PET-MAD, harmonic, on a structure that the potential relaxed and DFT didn't predicts that S2 Sc1 in P2/c has an edge ratio ν_high/ν_low of the lowest-lying vibrational band gap predicted by an ML potential (1 for a gapless spectrum) of 1.05, a vibrational zero-point energy calculated with a machine learning force field of 41.1 meV/atom and a vibrational entropy at 298 K by a learned potential of 83.1 J/(mol K).

PBEsol+DMFT gives Hf2 N2 Nb1 Ta1 in P4mm a linear specific heat coefficient γ of 7.272 mJ/(mol K²).

PBEsol+DMFT gives a (110)-cut slab of Al2 Co3 Mg1 (thickness ≈ 8 Å, Tl substituted for the outermost Al) a linear specific heat coefficient γ of 48.498 mJ/(mol K²).

PBEsol+DMFT gives full-Heusler VRu2Si (2.5 GPa) (remark: not the ground state) a linear specific heat coefficient γ of 14.756 mJ/(mol K²).

PBEsol+DMFT predicts that T′-lanthanum cuprate (La2CuO4) in I4/mmm (+0.8% isotropic strain within the (100) plane) has a linear specific heat coefficient γ of 2.590 mJ/(mol K²).

DFT-r2SCAN predicts that Al1 Ga1 Ta2 in Cmcm has an energy above hull (E_hull) of 76 meV/atom, an energy of cohesion of 5.87 eV per atom, a N(EF) of 0.43 per eV per atom, a Sommerfeld constant without mass enhancement of 4.08 mJ/(mol K²), a theoretical density of 11.72 g cm⁻³ and a spin-orbit-corrected formation energy per atom of -0.296 eV per atom.

DFT-r2SCAN gives As1 B2 P1 in P-4m2 an entropy at 298.15 K of 49.76 J/(mol K).

r2SCAN+rVV10 gives glassy Ge22S34Si44 (remark: a learned potential made the glass) a vibrational entropy at 300 K of 3.09 k_B per atom and a zero point energy EZP of 49.9 meV/atom.

r2SCAN, quasi-harmonic to first order, at constant pressure, with the electrons' part, if any gives monoclinic HfO2 in P21/c a Cp(300 K) from r2SCAN of 57.0 J/(mol K). Experiment gives it a heat capacity of 60.3 J/(mol K) (298.15 K, evaluated compilation).

PBEsol+DMFT predicts that the (10-10) surface plane of La3 Ni1 Pt2 Sn3 in P-62m (6.6 Å slab) has a linear specific heat coefficient γ of 18.063 mJ/(mol K²).

DFT-r2SCAN predicts that Co1 Ir3 Ni2 in C2/m has an energy above hull (E_hull) of 34 meV/atom, an energy of cohesion of 5.88 eV per atom, a N(EF) of 1.01 per eV per atom, a Sommerfeld constant without mass enhancement of 14.28 mJ/(mol K²), a theoretical density of 16.33 g cm⁻³ and a spin-orbit-corrected formation energy per atom of 0.004 eV per atom.

PBEsol+DMFT gives Al1 Ni6 Ta1 in P4/mmm a linear specific heat coefficient γ of 2.976 mJ/(mol K²).

PBEsol+DMFT predicts that CsCl-type CoGa (uniaxial strain ∥ [001]: +3.6%, transverse dimensions constant) has a linear specific heat coefficient γ of 5.164 mJ/(mol K²).

PBEsol+DMFT gives Ge1 La2 N2 Rh2 Si1 in Imma (5 GPa) a linear specific heat coefficient γ of 6.184 mJ/(mol K²).

harmonic phonons in HSE06 (as a correction to r2SCAN's) predicts that Cu2 O2 Sr1 in I41/amd has a lattice vibrational entropy at 298 K from HSE06 harmonic phonons of 150.0 J/(mol K), a HSE06 harmonic constant-volume heat capacity CV at 298 K of 106.5 J/(mol K), an upper-to-lower edge frequency ratio of the lowest phonon band gap (HSE06, 1 if no gap) of 1.78, a maximum HSE06 phonon frequency at Γ (no NAC) of 604 cm^-1, a HSE06 most negative phonon frequency (0 if no imaginary modes) of 0 cm^-1 and a lowest ω_opt(Γ) from HSE06 (< 0 if imaginary) of 68 cm^-1.

PET-MAD, anharmonic (SCPH), at 300 K, on a structure that the potential relaxed and DFT didn't predicts that Ba1 Cu1 F1 Te1 in P4/nmm (temperature: 300) has a mean atomic volume at 300 K by SCPH with a machine-learned force field (MLFF) of 23.34 Å³/atom and a vibrational entropy at 300 K by SCPH in a learned potential of 165.6 J/(mol K).